DFT results

[r2SCAN+rVV10] At6Cs2KTh in P4/mmm: nearest neighbours (Th–At) = 3.17 Å, nearest neighbours (K–At) = 3.32 Å, nearest neighbours (Cs–At) = 4.44 Å
[r2SCAN+rVV10] Ba4SbTe2I in P2/m: mean electron effective mass = 0.39 electron masses
[DFT (r2SCAN)] O8Sr3Ta2(001) surface in C2/c, outermost layer a half-occupied layer of Sr, subsurface O: outer atoms move out from slab middle (Sr) = -0.04 Å
[DFT-PBEsol] MoN in Pnma: volume = 9.8 Å³ per atom [experiment: MoN (P63mc): volume 10.01 Å³/atom (diffraction)]
[DFT (r2SCAN)] Al4Fe7Ga in P-3m1: site moments (Ga) = -0.07 μB
[DFT (r2SCAN)] AlMn8V3 in P3m1: magnetisation = 0.20 T, spin polarisation at Fermi level = -38 %
[DFT (r2SCAN)] Co4HfIn in F-43m: volume = 13.8 Å³ per atom
[DFT (r2SCAN)] NbSTa in P4/nmm: resistivity times mean free path along worst axis = 40.3 ×10⁻¹⁶ Ω m²
[r2SCAN+rVV10] C15H11Br2N3Zn in C2/c: energy above hull = 194 meV/atom, cohesive energy = 5.11 eV/atom, density = 2.16 g/cm³
[r2SCAN+rVV10 with HSE06 band edges] Ibam SiS2(110) on C2/m AlNbO4(001): valence offset (film less substrate) = 1.28 eV, conduction offset (film less substrate) = 0.0420 eV
[DFT (r2SCAN)] Au7Ga3Sn in C2/m: interband ε2 (3 eV) = 11, interband ε2 (5 eV) = 5.2
[r2SCAN with HSE06 band edges] antiferrodistortive O3SrTi, O interstitial (remark: further charges may be stable; By its imaginary polar vibration the perfect crystal would distort at 0 K, and these numbers are for the undistorted form): emission width at 300 K (hole capture at charge -2) = 0.63 eV
[AM05] ordered In0.1Al0.9Sb in P1: calculated widest gap near the Fermi level = 1.092 eV, calculated gap between filled and empty levels = 1.092 eV
[rVV10] Al4S4BrClI2 in P1: lowest optical phonon at the zone centre (negative if imaginary) = 37.26 cm⁻¹
[hybrid DFT (HSE06)] CMn3Zn in Pm-3m, -2.4% biaxial strain in the (110) plane (remark: without LO-TO splitting): highest zone-center phonon frequency = 699 cm⁻¹
[DFT (r2SCAN)] C3Ti5V in Cmmm: nearest neighbours (V–C) = 2.04 Å, nearest neighbours (Ti–C) = 2.09 Å
[DFT (r2SCAN)] La7Sn3N2 in Cmmm: states at the Fermi level = 0.56 per eV per atom
[r2SCAN with HSE06 band edges] monoclinic ZrO2 in P21/c, interstitial Cr, in the growth that favours it most (remark: further charges may be stable): formation energy with Fermi level at valence band top (charge +6) = -8.33 eV, formation energy with Fermi level at valence band top (charge +5) = -8.43 eV, formation energy with Fermi level at valence band top (charge +4) = -8.02 eV, formation energy with Fermi level at valence band top (charge +3) = -6.90 eV, formation energy with Fermi level at valence band top (charge +2) = -4.53 eV, formation energy with Fermi level at valence band top (charge +1) = -1.00 eV
[DFT (r2SCAN)] BeCdSe2 in Pmn21: largest Pockels coefficient = 2.25 pm/V, largest n3r = 35.8 pm/V, largest n3r over the permittivity along the field = 3.84 pm/V
[DFT (r2SCAN)] In2SSe2 in I41md, at 2 GPa: volume = 31.0 Å³ per atom
[DFT (r2SCAN)] AgCu3 in P4/nmm: permittivity at 633 nm (ε1) = -11, permittivity at 633 nm (ε2) = 6.1
[DFT (r2SCAN)] BaSi(PO4)2 in C2/m, at 300 K: frequency below which heat is carried in 100 nm grains (50%) = 164 cm-1, frequency below which heat is carried in 100 nm grains (90%) = 465 cm-1
[DFT (r2SCAN)] CuIrScTi in F-43m: bulk modulus = 158 GPa
[DFT (r2SCAN)] Ca4SSe3 in Cmmm: lattice constant a = 8.311 Å, lattice constant b = 11.75 Å, lattice constant c = 4.154 Å, density = 3.514 g/cm³, mean distance to the nearest neighbour = 2.920 Å, shortest distance from Ca to its first shell of neighbours = 2.902 Å
[r2SCAN+rVV10] PdHg (110) grown on germanium monosulfide (100): shortest distance across = 2.49 Å, interface dipole = 0.30 eV
[DFT (r2SCAN)] LaMgY in Cmcm: field gradient Vzz (La) = -7.88 ×10²¹ V/m², field gradient's asymmetry (La) = 0.54, quadrupole coupling size (La) = 39.3 MHz, highest NQR line (La) = 8.16 MHz, field gradient Vzz (Y) = -2.63 ×10²¹ V/m², field gradient's asymmetry (Y) = 0.84
[r2SCAN with HSE06 band edges] ringwoodite (Mg2O4Si), Al dopant on a Mg site (remark: further charges may be stable): unpaired electrons (charge +1) = 0.00, unpaired electrons (charge 0) = 1
[DFT (r2SCAN)] Ni3PdSi4 in P21/m: bulk modulus = 176 GPa
[r2SCAN+rVV10] Fm-3m SrSe(100) on Cm B4C(010): shortest distance across = 2.12 Å
[DFT (r2SCAN)] Ag2Cr2O7 in C2/m, Co dopant on an Ag site, 1 in 6: calculated widest gap near the Fermi level = 0.711 eV, calculated gap between filled and empty levels = 0.000 eV
[r2SCAN+rVV10] I7In4Sc in C2/m: energy above hull = 57 meV/atom, cohesive energy = 2.85 eV/atom, density = 4.98 g/cm³, formation energy with spin-orbit coupling = -0.753 eV/atom
[DFT (r2SCAN)] B2PTa5 in I4/mcm: states at Fermi level with spin-orbit coupling = 0.15 per eV per atom, cohesive energy with spin-orbit coupling = 7.50 eV/atom